| compound | space group | case | functional | result | experimental value |
|---|---|---|---|---|---|
| M'-yttrium orthotantalate | P2/c | - | GGA-PBEsol | G_VRH 74.37 GPa; Young's modulus (Voigt–Reuss–Hill average) 192.6 GPa; Poisson's ratio ν_H in the Hill approximation 0.295; speed of sound (longitudinal, polycrystalline) 5.788 km/s; transverse acoustic velocity v_T in polycrystalline form 3.122 km/s | YTaO4 (P2/c): Young's modulus 182 GPa (film, nanoindentation) |
| chalcopyrite CuAlSe2 | I-42d | - | HSEsol | magnetization M 0.0 μ_B/atom | - |
| SrP | P-62m | - | r2SCAN+rVV10 | volume per atom 28 Å^3/atom | volume 28.14 Å³/atom (diffraction) |
| rhombohedral GaMgCl3 | R3m | - | r2SCAN meta-GGA | magnetization M 0.0 μ_B/atom | - |
| orthorhombic GeS (germanium(II) sulfide) | Imm2 | - | HSE06 hybrid DFT | theoretical smallest valence-to-conduction band separation at the same k-point 1.77 eV | GeS (Pnma): smallest direct gap 1.59 eV (single crystal, 295 K, photoreflectance) |
| anatase titanium(IV) oxide | - | - | PBE0 | theoretical minimum direct band gap 4.728 eV | smallest direct gap 3.98 eV (anatase, experiment quoted from earlier work) |
| hexagonal BeIrZr | P-62m | - | r2SCAN meta-GGA | mass density 11.22 g/cm3; cohesive energy of the solid 6.38 eV atom⁻¹; density of states at the Fermi level 0.45 per eV per atom | - |
| tetragonal NiTiGeSb | P4/nmm | - | r2SCAN+rVV10 | mass density 7.69 g/cm3; signed distance to the hull of all other phases (positive above) 202 meV/atom; cohesive energy of the solid 4.54 eV atom⁻¹; density of states at the Fermi level 0.79 per eV per atom | - |
| tetragonal AuTlS2 | P4bm | - | r2SCAN+rVV10 | mass density 7.96 g/cm3; cohesive energy of the solid 3.31 eV atom⁻¹; density of states at the Fermi level 0.035 per eV per atom | - |
| cubic double perovskite TaScBa2O6 | - | - | r2SCAN meta-GGA | high-frequency relative permittivity 4.55; lowest optical phonon frequency at Γ 112 cm-1; highest zone-centre vibrational frequency including the LO shift 812 cm-1; average frequency of the IR-active modes 177 cm-1 | - |
| orthorhombic V2TiB2C | Pmmn | - | r2SCAN meta-GGA | E_f -0.9 eV atom⁻¹ | - |
| rhombohedral Ta3Li3Se4S2 | R3m | - | r2SCAN meta-GGA | magnetization M 0.0 μ_B/atom | - |
| trigonal CoBaO2 | P3121 | - | r2SCAN+U+rVV10 fit to orders, mean field | mean-field Néel temperature T_N from energy mapping 290 K | - |
| Sr4Ti2Sb2O11 | I4/m | - | r2SCAN meta-GGA | theoretical smallest valence-to-conduction band separation at the same k-point 1.37 eV | - |
| tetragonal TcMnF6 | P42nm | - | r2SCAN meta-GGA | signed distance to the hull of all other phases (positive above) 39 meV/atom | - |
| orthorhombic PbSnO3 (lead metastannate) | Amm2 | +1.5% biaxial strain parallel to (010) | DFT-LDA | softest optical mode frequency at q = 0 (negative if unstable) -76.40 cm-1 | - |
| cubic PdLiB | F-43m | - | r2SCAN meta-GGA | theoretical E_gap 0.0 eV | - |
| SeSBr2 | Cc | - | DD-RSH-CAM with spin-orbit coupling | theoretical DD-RSH-CAM minimum direct gap minus fundamental gap 0.30 eV | - |
| orthorhombic CoMnY | Imma | - | r2SCAN meta-GGA | volume per atom 17 Å^3/atom | - |
| Mg3Sn2P4Te | P1 | - | r2SCAN, averaged at 300 K | mean hole effective mass m_h* 0.64 m₀ | - |
| orthorhombic SnNiCa | Pnma | - | r2SCAN meta-GGA | Fermi speed 4.47 10⁵ m/s | - |
| wurtzite zinc monoxide | P63mc | P = 4 GPa | DFT-LDA | volume per atom 11 Å^3/atom | ZnO (P63mc) at ambient pressure: volume 11.90 Å³/atom (293 K, diffraction) |
| trigonal CuScS2 | P3m1 | +1.6% strain applied along the [0001] axis | DFT-LDA | volume per atom 17 Å^3/atom | unstrained CuScS2 (P3m1): volume 18.40 Å³/atom (diffraction) |
| SnSO4 | P21/m | - | r2SCAN+rVV10 | E_f -1.5 eV atom⁻¹ | SnSO4 (Pnma): formation enthalpy -887 kJ/mol |